DFT results

At the r2SCAN+rVV10 level, Ba2Mn2As2O (P6_3/mmc) shows a volume per atom of 24 Å3/atom.

At the r2SCAN+rVV10 level, FrK2Au3Bi2 (R-3m) shows a mean vibrational wavenumber of the Fr sublattice of 43 cm⁻¹, a mean vibrational wavenumber of the K sublattice of 102 cm⁻¹, a mean vibrational wavenumber of the Au sublattice of 57 cm⁻¹ and a mean vibrational wavenumber of the Bi sublattice of 83 cm⁻¹.

At the r2SCAN+rVV10 level, the rock-salt NaI(100)/cubic SrZrO3(100) interface shows a work of separation W_sep of 0.518 J m-2, a closest atomic contact across the interface of 2.33 Å and a dipole potential step across the interface of 0.517 eV.

At the r2SCAN meta-GGA level, perovskite PrRuO3 shows a conduction-band effective mass of 2.70 m_e.

At the r2SCAN shifted to the HSE06 gap level, rock-salt NaF (Fm-3m) shows a refractive index n (λ → ∞) of 1.33, an optical dielectric constant of 1.76, a refractive index at 589 nm of 1.33, an Abbe number of 100, a photon energy hν at the 1 per micron onset of direct absorption of 8.64 eV and a computed absorption onset relative to the band gap of 0.00 eV. Experimentally, it has a refractive index of 1.327 (villiaumite, at 589 nm) and an electronic permittivity of 1.7 (square of refractive index).

At the optB86b-vdW level, VMo3 (Fm-3m) shows an electronic density of states near the Fermi level (within about 0.2 eV) of 0.550 states/eV per atom and a Fermi velocity averaged over the Fermi surface of 6.377 10⁵ m/s.

At the r2SCAN meta-GGA level, KTlF4 (P3_1) shows a band gap pressure coefficient of 55.5 meV/GPa, a computed change in band gap per unit volumetric strain of -3.07 eV, a computed logarithmic volume derivative of the minimum direct bandgap of -3.28 eV and a bulk modulus −V(∂P/∂V) of 55.2 GPa.

At the r2SCAN+U level, FrCoO2 (Cmcm) shows a hole effective mass along c of 2.5 m_e and a mh* along a of 42 m_e.

According to r2SCAN+U, YCrW2O8 (P2/c) has a computed logarithmic volume derivative of the minimum direct bandgap of -3.86 eV, a log-log slope of magnetic moment versus volume of 0.27 and a bulk modulus −V(∂P/∂V) of 174 GPa.

According to r2SCAN meta-GGA, AuScS2 (R-3m) (at 300 K) has a third-order anharmonic force in classically sampled thermal configurations as a percent of the harmonic force of 21, a four-phonon percentage of the total scattering rate of heat-carrying phonons of 13 and a wave-like tunneling share of κL in percent of 1.

According to DFT (PBEsol), HfZr4TaN6 (P3m1) has an electron-phonon resistivity at 300 K of 29 μΩ cm.

According to r2SCAN meta-GGA, Cu8GeS6 (Pmn2_1) has a second-order elastic constant C44 of 28.7 GPa, a second-order elastic constant C55 of 33.0 GPa and a second-order elastic constant C66 of 26.3 GPa.

According to r2SCAN meta-GGA, a PdSi contact on Si(111), with interfacial B has an interface energy of 1.20 J m-2.

According to r2SCAN meta-GGA, NaSmP4O12 (P2_1/c) has a volume per atom of 13 Å3/atom. As measured, NaSmP4O12 (P21/c) has a volume of 12.88 Å³/atom (293 K, diffraction).

At the r2SCAN meta-GGA level, Mg3In2Se6 (C2/m) shows a volume per atom of 23 Å3/atom.

At the r2SCAN+rVV10 level, AsF5 (P6_3/mmc) shows a shear modulus of 5.9 GPa, an elastic modulus of 15.8 GPa, a Poisson's ratio of 0.34, a ρ of 3.43 g/cm³, a bulk modulus −V(∂P/∂V) of 16.0 GPa and a universal anisotropy index (5G_V/GR + KV/KR − 6) of 5.4.